Calculated properties

compound  space group  case  method  remark  result  lab value
C2H4AgN5O5  #9  -  r²SCAN+rVV10  -  second-order elastic constant C46 0.9 GPa  -
Bi4SeTe5  #166  +0.8% [1-100] uniaxial strain  r²SCAN+rVV10  -  mean transverse strain ε_trans -0.270 %  -
Ca2TmPaO6  R3  -  r²SCAN  4f levels left out  ΔE_hull 40 meV per atom; crystallographic density Dx 6.56 g/cm^3  -
BaSrPd2In2  #164  -  r²SCAN  -  bare Drude plasma energy 4.48 eV; minimum principal-axis bare plasma energy ħω_p,min 2.56 eV; lowest plasmon excitation energy 9.57 eV; plasmonic figure of merit −ε′/ε″ at 633 nm 1.2; solar absorptance αs (opaque) 35 %; visible transmittance T_vis at a film thickness of 10 nm 54 %  -
Ga8As7N  P3m1  -  GGA-PBEsol  -  max. Γ phonon freq. (computed cell) 504.8 cm^-1; ΔE_mix vs. P63mc GaN and P63mc GaAs 89.45 meV per atom  -
TiPd15Sn4  P4/mmm  -  r²SCAN  -  spectral reflectance R(λ) at 450 nm 61 %; spectral reflectance R(λ) at 550 nm 67 %; spectral reflectance R(λ) at 633 nm 67 %; spectral reflectance R(λ) at 650 nm 67 %  -
Ba8Ag2Ge  #8  -  r²SCAN  -  4p-projected electron count per Ge site in the occupied bands 4.4; occupied Ge 4p band centre relative to EF -1.19 eV  -
PtSi  #63  -  GGA-PBEsol  -  E_form -0.6 eV atom⁻¹  PtSi (Pnma): formation enthalpy -120 kJ/mol (298.15 K)
c-BN  -  (C(N) + C(N)) complex  r²SCAN  -  lowest total energy found for defects 3.61 Å apart minus that of the nearest pair in the -2 charge state -0.29 eV  -
Ti3Nb2Al2  #166  neutral Al(Ti) (next to 4 Al, 6 Nb and 4 Ti), 28-atom host supercell  r²SCAN  -  density of electronic states g(E) within roughly 0.4 eV on either side of the Fermi level 0.898 states/eV per atom  -
MgZn2N2  #164  n-type carriers  r²SCAN + SOC  The undoped crystal's own electrons and holes change the coefficient by 10 μV/K or more up to 10¹⁸ per cm³ at 900 K, and the second set's often at heavier doping and lower temperature too. Those values hang on the gap, and on giving electrons and holes the same relaxation time. r2SCAN usually makes a gap too narrow. HSE06 gives these bands a gap of 1.45 eV  Seebeck coefficient at 600 K and a carrier concentration of 1e+18 cm⁻³ -310 μV/K; Seebeck coefficient at 600 K and a carrier concentration of 1e+19 cm⁻³ -139 μV/K; Seebeck coefficient at 600 K and a carrier concentration of 1e+20 cm⁻³ -48 μV/K  -
ZrSiSe  #129  -  r²SCAN  -  bulk modulus 73 GPa  bulk modulus 80 GPa (tetragonal P4/nmm, 298 K, Birch-Murnaghan fit, B0' = 16, high-pressure synchrotron XRD)